Simulation summary

formula, symmetry, system, method, remark, result, measured
zircon-type HfO4Si, -, "Cd dopant on a Si site (Cd_Si), 1 of 6 replaced", HSE, -, calculated widest gap near the Fermi level 3.651 eV; calculated gap between filled and empty levels 2.290 eV; net spin moment of the cell 2 μB; largest spin moment on one atom 0.485 μB, undoped HfO4Si (amorphous): band gap 6.0 eV
V2CH, R-3m, (0001) surface, r²SCAN, -, work function 4.66 eV, -
cubic double perovskite Ba2O6ScTa, -, -, DD-RSH-CAM, -, calculated band gap 5.89 eV, "band gap 4.66 eV (powder, diffuse reflectance)"
LuMnO3, "P6_3cm, no. 185", -, r2SCAN+U, -, shear modulus 80.1 GPa; Young's modulus 209 GPa; Poisson ratio 0.30; density 7.72 g/cm³; hydrostatic bulk modulus 172 GPa; universal anisotropy index 0.46, -
Br6MnRb2, "Fm-3m, no. 225", -, r2SCAN + SOC, -, magnetic anisotropy constant 0.023 MJ/m³, -
Ag2GeHgSe2Te2(110) slab, "C2, no. 5", "outermost layer a half layer of Hg, subsurface Se, from the bulk band edges", r2SCAN+rVV10, -, surface ionization energy 5.05 eV, -
amorphous Ge15Se50Te35, -, -, r2SCAN+rVV10, a learned potential made the glass, mean Born charge (Ge) 2.54 e; mean Born charge (Se) -1.10 e; mean Born charge (Te) 0.49 e, -
Ca4GaN2Sn, "Amm2, no. 38", -, r²SCAN, -, colour CIELAB (L*) 73; colour CIELAB (a*) 1; colour CIELAB (b*) 9; colour CIELAB (C*) 9, -
BaGa2Mg4Si, "P4/mmm, no. 123", -, PET-OMAD-S (machine-learned potential), -, lowest optical phonon at the zone centre (negative if imaginary) 75.42 cm⁻¹, -
AgAlCuPt, "Pmmm, no. 47", sheared by +2.25% between the [010] and [100] axes, DFT-LDA, -, calculated band gap 0.00 eV, -
NaLiIn2O4, I-4, -, GGA-PBEsol, -, electron effective mass 0.31 m_e, -
Sr2IrPt3Al4, P-4m2, -, PBEsol + SOC, -, electron phonon coupling lambda 0.34; three lowest branches share of lambda 32 %; superconducting temperature 0.00 K; superconducting temperature anisotropic 0.00 K; Sommerfeld coefficient with phonon enhancement 15 mJ/(K² mol of formula units); states of both spins at Fermi level 0.48 per eV per atom, -
Al3IrLa, "I4mm, no. 107", -, r²SCAN, -, interband ε2 (3 eV) 11; interband ε2 (5 eV) 9.7, -
Li2NaSe9, "Imm2, no. 44", -, MACE-MPA-0 (machine-learned potential), -, lowest optical phonon at the zone centre (negative if imaginary) -31.87 cm⁻¹, -
Rb3SbH2, P-1, -, r2SCAN+rVV10, -, formation energy -0.35 eV/atom, -
PtIn6Ga2O8, Fm-3m, holes, HSE06 + SOC, -, Seebeck coefficient at 300 K (doping 1e+18 per cm³) 768 μV/K; Seebeck coefficient at 300 K (doping 1e+19 per cm³) 570 μV/K; Seebeck coefficient at 300 K (doping 1e+20 per cm³) 372 μV/K; Seebeck coefficient at 300 K (doping 1e+21 per cm³) 179 μV/K, -
interface between Au3Cu and InAs (110), -, -, r2SCAN with HSE06 band edges, this method failed its lab check, electron barrier -0.29 eV; hole barrier 0.53 eV, -
Ga3Ir2Rh, "P4/mmm, no. 123", -, r²SCAN, -, colour CIELAB (L*) 74; colour CIELAB (a*) 1; colour CIELAB (b*) 0.00; colour CIELAB (C*) 1, -
CoGe2Pt, "P2_1/m, no. 11", -, r²SCAN, -, volume 14.6 Å³/atom, -
LiGa4VO8, C2/m, -, r2SCAN+U, -, energy above hull 16 meV/atom; density 5.54 g/cm³, -
As2BaO8Ti, "P-3, no. 147", "Ge dopant on an As site (Ge_As), 1 of 6 replaced", HSE, -, calculated widest gap near the Fermi level 3.356 eV; calculated gap between filled and empty levels 1.175 eV; net spin moment of the cell 1 μB; largest spin moment on one atom 0.667 μB, -
Al2CaPd3, "P6/mmm, no. 191", -, r²SCAN, -, plasma frequency 5.23 eV; rms Fermi velocity 9.21 ×10⁵ m/s; resistivity times mean free path 18.2 ×10⁻¹⁶ Ω m²; lowest plasma frequency 2.56 eV; highest plasma frequency 8.30 eV; resistivity times mean free path along best axis 7.88 ×10⁻¹⁶ Ω m², -
Zr2Zn, I4/mmm, -, vdW-DF-cx, -, magnetic moment 0.00 μB/atom, -
GaMoO6Sc, "P4_2nm, no. 102", -, r²SCAN, -, hole mass (in the ab plane) 1.9 m_e; hole mass (along c) 2.5 m_e, -